DFT results

Calculations on triclinic ScPSe4 (P-1) with r2SCAN+rVV10 yield a volume of 25.2 Å³ per atom.

Measurements on unstrained BaMg2Si2O7 (C2/c) find a volume of 13.19 Å³/atom (diffraction). Calculations on BaMg2Si2O7 (C2/c) (+1.5% biaxial strain in the (001) plane) with PET-MAD-S 1.6 (machine-learned potential) yield a volume of 13.4 Å³ per atom.

With PBEsol, we obtain for Tl2O6BrCl (R3m) a volume of 17.4 Å³ per atom.

Measurements on unstrained CuGaS2 (I-42d) find a volume of 18.72 Å³/atom (diffraction). Calculations on chalcopyrite copper gallium sulfide (biaxially strained by -1.2% in the (110) plane) with PET-OMAD-S (machine-learned potential) yield a volume of 18.0 Å³ per atom.

With r²SCAN, we obtain for monoclinic CuAsO3 (C2/m) a volume of 10.7 Å³ per atom.

With PBEsol, we obtain for BaLa3Te4 (Cmmm) a volume of 34.3 Å³ per atom.

Calculations on orthorhombic Zr-Pt-Zn compound Zr4PtZn (Cmmm) with r²SCAN yield a volume of 20.2 Å³ per atom.

In the lab, LaGaO3 (R-3c) shows a volume of 11.91 Å³/atom (diffraction). With r²SCAN, we obtain for rhombohedral lanthanum gallate a volume of 11.8 Å³ per atom.

Calculations on BaSr3Sn4O12 (Pm) with r²SCAN yield a volume of 13.5 Å³ per atom.

Calculations on In4GaN5 (I-4) with r²SCAN yield a volume of 14.7 Å³ per atom.

Calculations on trigonal BiTiGeO6 (P-31c) with r²SCAN yield a volume of 11.6 Å³ per atom.

Calculations on monoclinic Cu2ICl3 (Pm) with r2SCAN+rVV10 yield a volume of 24.1 Å³ per atom.

With r²SCAN, we obtain for a random mixed crystal of ScAg0.278Mn0.722Ge (P-62m) a volume of 17.6 Å³ per atom.

When RbAgF3 (I4/mcm) is measured, the volume is 16.94 Å³/atom (diffraction). Calculations on tetragonal rubidium silver fluoride (RbAgF3) (I4/mcm) with r²SCAN yield a volume of 16.5 Å³ per atom.

With r²SCAN, we obtain for hexagonal Sc-Co-Zn-In compound Sc3Co2ZnIn3 (P-6) a volume of 18.3 Å³ per atom.

Calculations on Nb4MoIr5 (P4/mmm) with r²SCAN yield a volume of 15.6 Å³ per atom.

Calculations on trigonal magnesium nickel oxide (Mg2NiO3) (P-3m1) with r2SCAN+U yield a volume of 9.2 Å³ per atom.

Calculations on FeRhGa2 (P4/mmm) with r²SCAN yield a volume of 13.2 Å³ per atom.

With r2SCAN+U, we obtain for monoclinic calcium manganese oxide (CaMn2O6) (C2/m) a volume of 11.8 Å³ per atom.

With r²SCAN, we obtain for monoclinic tin silicide (SnSi6) (C2/m) a volume of 21.7 Å³ per atom.

With PET-OMat-S (machine-learned potential), we obtain for Hf2TiSiC4 (P3m1) (P3m1 order with 10% unlike pairs) a volume of 14.0 Å³ per atom.

With PET-OMAD-S (machine-learned potential), we obtain for monoclinic yttrium tantalum niobium oxide (Y2TaNbO8) (C2) a volume of 12.1 Å³ per atom.

In the lab, TiRh (P4/mmm) shows a volume of 14.60 Å³/atom (diffraction). Calculations on tetragonal TiRh with r2SCAN+rVV10 yield a volume of 14.6 Å³ per atom.

With LDA, we obtain for rhombohedral In3Ga2AsSb4 (R3m) a volume of 30.1 Å³ per atom.

Experiment gives SrSO4 (Pnma) a volume of 12.83 Å³/atom (diffraction). Calculations on tetragonal strontium sulfate (I41/amd) with HSE06 yield a volume of 14.2 Å³ per atom.

Calculations on rhombohedral scandium indium nitride (Sc2In2N) (R-3m) with r²SCAN yield a volume of 19.0 Å³ per atom.

Calculations on Ti2Ni9Sb (P4/mmm) with r²SCAN yield a volume of 11.8 Å³ per atom.

With r2SCAN+rVV10, we obtain for orthorhombic tungsten molybdenum telluride (WMoTe4) (Amm2) a volume of 26.5 Å³ per atom.

With HSE06, we obtain for monoclinic AgAlSe2O8 (C2/m) a volume of 13.8 Å³ per atom.

Calculations on BaSr5Zn4 (P4/mmm) with r²SCAN yield a volume of 34.9 Å³ per atom.

With PBEsol, we obtain for orthorhombic niobium molybdenum oxide (Nb2MoO8) (Cmm2) (under 7.5 GPa) a volume of 13.3 Å³ per atom.

Calculations on trigonal SrGe2Te3 (P-3m1) with PET-OMat-S (machine-learned potential) yield a volume of 30.9 Å³ per atom.